Simulation summary

Compound, Symmetry, Case, lab value, Theory, Remark, Result
Na2IrF6, P42/mnm, -, -, HSE, -, max abs(m) in Ir atomic spheres 0.54 μ_B
Sb2O3, "Pccn, orthorhombic", p-type carriers, -, r2SCAN + spin-orbit coupling, -, maximum S²σ/τ at 300 K 4.9 ×10¹⁰ W/(m K² s); maximum S²σ/τ at 600 K 15 ×10¹⁰ W/(m K² s); maximum S²σ/τ at 900 K 26 ×10¹⁰ W/(m K² s)
stibnite (Sb2S3), -, "S-site F, direct coordinates 0.38 0.25 0.56, Wyckoff symbol 4c", -, r2SCAN+rVV10 with HSE06 band edges, further charges may be stable, charge-state transition level (+/-) referenced to the VBM 1.33 eV; charge-state transition level (+/-) under the CBM 0.49 eV
beta-LiFePO4, -, -, "LiFePO4 (triphylite, Pnma): formation enthalpy -1616 kJ/mol, or -2.393 eV/atom (298 K)", r2SCAN+U, -, formation energy from the elements -2.35 eV per atom
Ti3Se4(11-20)/TiS2(0001) stack, -, -, -, r2SCAN+rVV10, this method failed a lab check: work of separation, work of separation (WoS) 0.36 J/m2
amorphous Ni54Ta40P6, -, -, -, r²SCAN, a learned potential made the glass; some cells are partly ordered, volumetric mass density 12.9 g/cm3
Ta6RhIr, Pm-3, -, -, PBEsol + spin-orbit coupling, -, critical temperature for superconductivity with Coulomb parameter μ* = 0.10 0.00 K; critical temperature for superconductivity with Coulomb parameter μ* = 0.16 0.00 K
Na2NiVF7, Imma, -, -, B1WC, not the ground state, calculated energy gap between occupied and unoccupied states 2.631 eV; max. atomic spin moment ms 1.874 μ_B
TlCaP3O9, "P-6c2, hexagonal", -, -, r2SCAN + spin-orbit coupling, -, spin-orbit-induced spin splitting in the valence band 9 meV; magnitude of the conduction-band spin splitting 0.00 meV
double perovskite La2FeCoO6, "R-3, rhombohedral", -, -, mTASK, -, max. atomic spin moment ms 4.156 μ_B
AuCuAl2Te4, "I-42m, tetragonal", -, -, GGA-PBEsol, -, wavenumber of the lowest-lying optical phonon at the Brillouin zone centre (negative if imaginary) 35.71 cm^-1
ScIr3B4, P63/m, -, -, r²SCAN, -, average vibrational frequency of the scandium atoms 257 cm^-1; average vibrational frequency of the iridium atoms 148 cm^-1; average vibrational frequency of the boron atoms 521 cm^-1
R-Nb2O5, -, uniaxial strain ∥ [001]: -2%, "unstrained Nb2O5 (B, C2/c): refractive index 2.64 (at 632.8 nm)", GGA-PBEsol, -, "wavenumber of the lowest-lying optical phonon at the Brillouin zone centre (negative if imaginary) 82.65 cm^-1; relative permittivity εr (electronic contribution, averaged over directions) 5.579; zero-frequency electronic refractive index (directional average) 2.362"
V5W4Fe, "P4/mmm, tetragonal", -, -, r²SCAN, -, "width of the hyperbolic frequency range 0.00 eV; mean ε2 over 800–2500 nm (interband only, no Drude term) 47"
LiBaP, "P6_3/mmc, hexagonal", -, -, r2SCAN+rVV10, -, isochoric specific heat capacity (298 K) 0.389 J/g·K
Hf3MoN6, "Pnma, orthorhombic", -, -, r²SCAN, -, crystal density 8.92 g/cm3; energy above the lowest-energy combination of other phases 69 meV per atom; E_coh 6.72 eV per atom
ScMgNiRu, "F-43m, cubic", Mössbauer signal from 99Ru nuclei, -, r²SCAN, -, Ru IS vs. Ru metal -0.27 mm/s; e²qQ for Ru 0.00 mm/s
In5AlN4As2, "P3m1, trigonal", -, -, GGA-PBEsol, without LO-TO splitting, highest optical phonon frequency at Γ 531 cm^-1
LiSr4B3N6, Im-3m, -, a = 7.456 Å (X-ray diffraction), r²SCAN, -, lattice parameter along the a axis 7.445 angstrom
Sc4Ni2PtZn, R-3m, -, -, r²SCAN, -, net spin moment 0.00 Bohr magnetons per atom
BiNbO5, "P2_1/c, monoclinic", -, -, r2SCAN+rVV10, -, formation energy from the elements -1.87 eV per atom
Y2Se3, "Fddd, orthorhombic", -, -, GGA-PBEsol, -, wavenumber of the lowest-lying optical phonon at the Brillouin zone centre (negative if imaginary) 41.56 cm^-1
CaLaIr, I4mm, on the lattice of CaLaNi, -, r²SCAN, -, ⟨dNN⟩ 2.969 angstrom; average distance from the Ir site to its 8 nearest neighbors 2.990 angstrom
MgReF6, R-3, -, -, r²SCAN, the magnetic order is undecided, net spin moment 0.38 Bohr magnetons per atom